## RbRuBrF5 (Amm2, orthorhombic)
r2SCAN+rVV10 results
heat of formation: -2.1 eV per atom

## MgAl2H8 (Immm)
r2SCAN meta-GGA results
heat of formation: -0.1 eV per atom
observed: MgAl2H8 (P-3m1): formation enthalpy -70.6 kJ/mol (at 298.15 K)